DFT results

Formula	Symmetry	Theory	Estimated ΔE_Stokes(Ce³⁺) [eV]	Estimated bandwidth of each component of the Ce³⁺ emission doublet at room temperature [meV]
Ca4LiB3N6	Im-3m, No. 229	an estimate of Ce³⁺'s light (r2SCAN+U ΔSCF and a learned potential's force constants)	0.32	245
Gd2Be2GeO7	P-421m	an estimate of Ce³⁺'s light (PBEsol ΔSCF and a learned potential's force constants)	0.15	170
MgSrBaSi2O7	P2_1, No. 4	an estimate of Ce³⁺'s light (r2SCAN+U ΔSCF and a learned potential's force constants)	0.15	156
CuCa4Sr4Li11P4N16	P1, No. 1	an estimate of Ce³⁺'s light (r2SCAN+U ΔSCF and a learned potential's force constants)	0.48	286
Ca2Cs7H11	I4/mmm, No. 139	an estimate of Ce³⁺'s light (r2SCAN+U ΔSCF and a learned potential's force constants)	0.23	272